Simulation summary

AlPO₄ in #87 by HSE06 → calculated least direct gap 4.41 eV
AlO(NO₃) in #4 by HSE06 → calculated least direct gap 5.43 eV
Ce₃Ti₂N₆ in #139 by HSE06 → calculated least direct gap 1.28 eV
Ga2GePo in I-42d by HSE06 → calculated least direct gap 0.21 eV, calculated band gap with spin-orbit coupling 0.00 eV
K₂NaUCl₆ in #14 by HSE06 → calculated least direct gap 3.27 eV
Ag₂FeCrO₄ in #164 by HSE06 → calculated least direct gap 2.71 eV
delafossite CuInO₂ by HSE06 → calculated least direct gap 2.64 eV, calculated band gap with spin-orbit coupling 1.68 eV
Cu3Mn3O8 in P43212 by r²SCAN+U → calculated least direct gap 0.49 eV
ScO₂ in #12 by HSE06 → calculated least direct gap 5.47 eV, calculated band gap with spin-orbit coupling 5.31 eV
cubic pyrochlore Ca₂Ta₂O₇ by HSE06 → calculated least direct gap 3.79 eV, calculated band gap with spin-orbit coupling 3.75 eV
wurtzite GaSb by HSE06 → calculated least direct gap 0.71 eV [measured: GaSb (P63mc): band gap 0.84 eV (nanostructure, monochromated valence EELS onset)]
LaCoB₅O₁₀ in #14 by HSE06 → calculated least direct gap 5.10 eV
Cs₃AcBi₂Te₆ in #12 by r²SCAN+rVV10 → calculated least direct gap 2.28 eV, calculated band gap with spin-orbit coupling 1.41 eV
Na₃Ag₃NiF₈ in #166 by r²SCAN+U → calculated least direct gap 2.32 eV
HfGeBr₆ in #146 by HSE06 → calculated least direct gap 3.74 eV
Cs₂TaSI₅ in #107 by HSE06 → calculated least direct gap 1.78 eV, calculated band gap with spin-orbit coupling 1.49 eV, calculated least direct gap with spin-orbit coupling 1.55 eV
LiHgPO₄ in #82 by HSE06 → calculated least direct gap 4.46 eV, calculated band gap with spin-orbit coupling 3.67 eV, calculated least direct gap with spin-orbit coupling 4.44 eV
MnSc2TiO6 in P21/c by HSE06 → calculated least direct gap 3.03 eV
CaFe₃Si₄O₁₂ in #5 by r²SCAN+U → calculated least direct gap 2.57 eV
Sr₃AsP₂ in #189 by HSE06 → calculated least direct gap 1.77 eV, density 3.78 g/cm³, energy above competing phases 10 meV/atom
C₆H₄CuN₆O₂ in #11 by HSE06 → calculated least direct gap 3.96 eV
olivine-type Mg₂SnS₄ by HSE06 → calculated least direct gap 3.24 eV [measured: band gap 2.05 eV (orthorhombic, approximate)]
CaCdSeS in #156 by HSE06 → calculated least direct gap 1.70 eV, calculated band gap with spin-orbit coupling 1.66 eV
BaBi2Se4 in Cmcm by HSE06 → calculated least direct gap 1.11 eV, calculated band gap with spin-orbit coupling 0.36 eV, calculated least direct gap with spin-orbit coupling 0.36 eV